Simulation summary

r2SCAN+SOC predicts that BaPtCuZn (R3m) (remark: doubtful) has an avg. Fermi velocity vF of 4.767 10⁵ m/s.

revTPSS gives Co3Ni (Pm-3m) (under 6 GPa) (remark: doubtful) an avg. Fermi velocity vF of 3.140 10⁵ m/s.

HSE12s gives cupric selenide (Pmmn) (remark: doubtful) an avg. Fermi velocity vF of 6.333 10⁵ m/s.

r²SCAN predicts that MgAl (Cmcm) (remark: doubtful) has an avg. Fermi velocity vF of 10.14 10⁵ m/s.

WC gives VNi3 (I4/mmm) (lattice parameters set to TaNi3 values) an avg. Fermi velocity vF of 2.450 10⁵ m/s and a largest single-site spin moment (m_max) of 0.000 μB.

r²SCAN gives CaNi2Al (P4/mmm) (remark: doubtful) an avg. Fermi velocity vF of 4.050 10⁵ m/s.

HSE06 gives Lu2PdAg (P4/mmm) (lattice parameters set to Y2PdAg values) (remark: doubtful) an avg. Fermi velocity vF of 7.752 10⁵ m/s.

WC gives WRhNi2 (I4/mmm) (under biaxial strain of -0.5% in the (100) plane) an avg. Fermi velocity vF of 3.237 10⁵ m/s.

vdW-DF-cx gives HfGe (Cmcm) (remark: doubtful) an avg. Fermi velocity vF of 4.553 10⁵ m/s.

PBEsol predicts that Ru2CuAl (P4/mmm) (remark: doubtful) has an avg. Fermi velocity vF of 3.876 10⁵ m/s.

r2SCAN+SOC gives ZrPo (P63/mmc) (+1.5% uniaxial strain along [1-100], other dimensions held) (remark: doubtful) an avg. Fermi velocity vF of 3.438 10⁵ m/s.

HSE06 predicts that WMoRh2 (Pmmm) (remark: doubtful) has an avg. Fermi velocity vF of 8.007 10⁵ m/s.

PBEsol gives L21 Co2FeSi (under +1.8% shear between [001] and [110]) an avg. Fermi velocity vF of 2.049 10⁵ m/s, a spin polarisation near the Fermi level of -70.77 %, a largest single-site spin moment (m_max) of 2.666 μB, a strain energy of 1.595 meV per atom and a shearing stress (τ) of 2.631 GPa. As measured, unstrained Co2FeSi (L2_1 full Heusler, Fm-3m) has an ordered moment of 2.6 μB (for Fe, 300 K, XMCD at L2).

LDA gives TaAl3 (P4/mmm) an avg. Fermi velocity vF of 6.143 10⁵ m/s.